sodium cuprate(III) (NaCuO₂) (No. 12) was studied in r2SCAN+U, harmonic, where its lowest optical phonon frequency at Γ from r2SCAN+U (negative if imaginary) equals 163 1/cm, its max. phonon frequency at q = 0 (r2SCAN+U, without NAC) equals 677 1/cm, its minimum phonon frequency over cell-doubling q-points calculated with r2SCAN+U (negative values indicate imaginary modes) equals 63 1/cm, its frequency of the most unstable phonon mode from r²SCAN+U (negative, or 0 if all modes are stable) equals 0 1/cm, its maximum phonon frequency ω_max calculated with r²SCAN+U equals 718 1/cm and its average vibrational frequency from r2SCAN with a Hubbard U correction equals 344 1/cm.
monoclinic CuO (C2/c) was studied in harmonic phonons (r2SCAN+U, with PBEsol+U's Born charges), where its lowest optical phonon frequency at Γ from r2SCAN+U (negative if imaginary) equals 164 1/cm, its max. phonon frequency at q = 0 (r2SCAN+U, without NAC) equals 648 1/cm, its minimum phonon frequency over cell-doubling q-points calculated with r2SCAN+U (negative values indicate imaginary modes) equals 29 1/cm, its frequency of the most unstable phonon mode from r²SCAN+U (negative, or 0 if all modes are stable) equals 0 1/cm, its maximum phonon frequency ω_max calculated with r²SCAN+U equals 648 1/cm and its average vibrational frequency from r2SCAN with a Hubbard U correction equals 337 1/cm. Experiment gives it a highest zone-centre phonon of 625 cm⁻¹ (monoclinic (tenorite), powder, 300 K, Raman spectroscopy).